Simulation summary

K3Mn2Si2O8 (P2) by PBE -> volume 16.0 Å³ per atom
BaAu2O4 (I41/a) by r2SCAN -> volume 15.4 Å³ per atom; vs lab value: volume = 15.14 Å³/atom (diffraction)
Pd2In3 (P-3m1) by LDA -> volume 19.0 Å³ per atom
Y2C2IBr (Cm) by PBE+D3(BJ) -> volume 22.6 Å³ per atom
K13Fe4O17 (P-1) by r2SCAN+U -> volume 18.2 Å³ per atom
LiNi2Sn3 (P-6m2) by r2SCAN -> volume 18.5 Å³ per atom
PtSc6Cl10 (P-1) by r2SCAN+rVV10 -> volume 23.4 Å³ per atom
K2CdF4 (I4/mmm) by r2SCAN -> volume 18.1 Å³ per atom